DFT results

Task: estimate the r²SCAN result for SrMgAu2Zn2 (space group P-3m1).
Answer: imaginary part of the interband dielectric function at 3 eV 12 and imaginary part of the interband dielectric function at 5 eV 4.0

Task: estimate the r²SCAN result for tetragonal LaPdP (space group I4<sub>1</sub>md).
Answer: La 5d partial density of states at the Fermi level per eV per La atom 0.54, La 4f partial density of states at the Fermi level per eV per La atom 0.055, Pd 4d partial density of states at the Fermi level per eV per Pd atom 0.11 and P 3p partial density of states at the Fermi level per eV per P atom 0.16

Q: What does r²SCAN give for orthorhombic Mn<sub>2</sub>Fe<sub>3</sub>Ga<sub>3</sub> (space group Pmmm)?
A: The occupation n_3d per Mn atom is 5.8, the centroid of the occupied Mn 3d PDOS (E<sub>F</sub> = 0) is -2.47 eV, the occupation n_3d per Fe atom is 6.8, the centroid of the occupied Fe 3d PDOS (E<sub>F</sub> = 0) is -2.62 eV, the occupation n_4s per Ga atom is 1.2 and the centroid of the occupied Ga 4s PDOS (E<sub>F</sub> = 0) is -7.46 eV.

Task: estimate the r²SCAN result for tetragonal Zr<sub>2</sub>TaPd<sub>9</sub> (space group P4/mmm).
Answer: magnetic moment 0.06 μB/atom

Task: estimate the r²SCAN+rVV10 shifted to the HSE06 gap result for TlIn2GaCl6 (space group R3).
Answer: refractive index extrapolated to infinite wavelength 2.04, electronic part of the relative permittivity (ε<sub>el</sub>) 4.16, optical constant n at 589 nm 2.15, double refraction at long wavelengths 0.038, Δn at 589 nm 0.040 and ν<sub>d</sub> 11

Q: What does r²SCAN+U give for 2H-CuFeO2 (space group P63/mmc)?
A: The hole effective mass in the ab plane is 3.8 m0 and the m<sub>h</sub>* (∥ c) is 14 m0.

Task: estimate the the study of a defect (r²SCAN, against HSE06's band edges) result for a Ta<sub>Pt</sub> center in cubic PtN<sub>2</sub> (space group Pa-3).
Answer: defect formation energy (DFE) with E<sub>F</sub> at the center of the band gap, under defect-favoring growth conditions 3.50 eV

Task: estimate the r²SCAN result for hexagonal ordered ScMgIn<sub>0.5</sub>Ga<sub>0.5</sub> (space group P-6m2).
Answer: Sc 3d partial density of states at the Fermi level per eV per Sc atom 1.22, In 5s partial density of states at the Fermi level per eV per In atom 0.007, In 5p partial density of states at the Fermi level per eV per In atom 0.43, Ga 4s partial density of states at the Fermi level per eV per Ga atom 0.007 and Ga 4p partial density of states at the Fermi level per eV per Ga atom 0.50

Q: What does r²SCAN give for tetragonal LaInGe<sub>2</sub> (space group P4/mmm)?
A: The occupation n_5d per La atom is 2.4, the centroid of the occupied La 5d PDOS (E<sub>F</sub> = 0) is -2.91 eV, the occupation n_4f per La atom is 0.2, the centroid of the occupied La 4f PDOS (E<sub>F</sub> = 0) is -1.34 eV, the occupation n_5s per In atom is 1.2 and the centroid of the occupied In 5s PDOS (E<sub>F</sub> = 0) is -5.20 eV.

In the lab, InN (F-43m) shows a highest zone-centre phonon of 457 cm⁻¹ (film, Raman scattering).
Task: estimate the rev-vdW-DF2 result for wurtzite InN (sheared by +3% between the [1-100] and [0001] axes) (remark: without LO-TO splitting).
Answer: top zone-centre optical mode 559 cm-1

Q: What does r²SCAN give for MnCoNiIn (space group F-43m)?
A: The local magnetic moment on Mn is 3.62 μ_B, the local magnetic moment on Co is 1.42 μ_B, the local magnetic moment on Ni is 0.48 μ_B and the local magnetic moment on In is -0.06 μ_B.

Q: What does r²SCAN+rVV10 with HSE06 band edges give for an Al<sub>Sb</sub> center in alpha-Sb<sub>2</sub>Te<sub>3</sub> (optimal growth conditions for forming the defect) (remark: further charges may be stable)?
A: The energy of defect formation with the Fermi level at the gap centre is 0.25 eV.